First-principles data

La₂Mo₃O₁₂ in C222, no. 21 | DFT (PBE) | cell volume per atom: 21.2 Å³ per atom; vs lab value: La2Mo3O12 (C2/c): volume = 15.21 Å³/atom (diffraction)
bcc K, -2.4% biaxial strain in the (110) plane | DFT (PBEsol) | density of electronic states g(E) within roughly 0.2 eV on either side of the Fermi level: 0.730 states/eV per atom | average electron speed at the Fermi level: 8.326 10⁵ m/s | orientationally averaged unscreened plasma frequency: 4.267 eV | ρ0λ averaged over transport directions: 21.44 10⁻¹⁶ Ω m² | E_strain: 1.563 meV per atom | half-trace of the in-plane stress tensor (compression negative): -0.172 GPa; vs lab value: unstrained K (Im-3m): plasma energy = 3.84 eV (300 K, extrapolated from infrared, Drude fit from infrared)
Mn₄FeIr in P4/nmm, no. 129 | DFT (r2SCAN) | largest atom-resolved magnetic moment: 3.86 μB | magnetization: 0.85 T | unsigned degree of spin polarisation at EF: 49 % | magnetic energy difference ΔE = E_other − EFM (lowest-energy other order): -215 meV per magnetic atom
K₂Pb₂O₃ in I2₁3, no. 199 | r2SCAN+rVV10 | cell volume per atom: 20.8 Å³ per atom; vs lab value: volume = 21.31 Å³/atom (diffraction)